DFT results

| crystal | space group | functional | volume [Å³/atom] | expt. |
|---|---|---|---|---|
| ITe | No. 12 | r2SCAN+rVV10 | 40.2 | volume = 37.97 Å³/atom (diffraction) |
| Mn-Fe-Ir compound Mn3FeIr6 | No. 123 | r2SCAN | 13.7 | - |
| half-Heusler GaLiSi | - | PBE | 16.9 | volume = 18.83 Å³/atom (diffraction) |
| AsFe4Se7 | No. 146 | r2SCAN | 16.2 | - |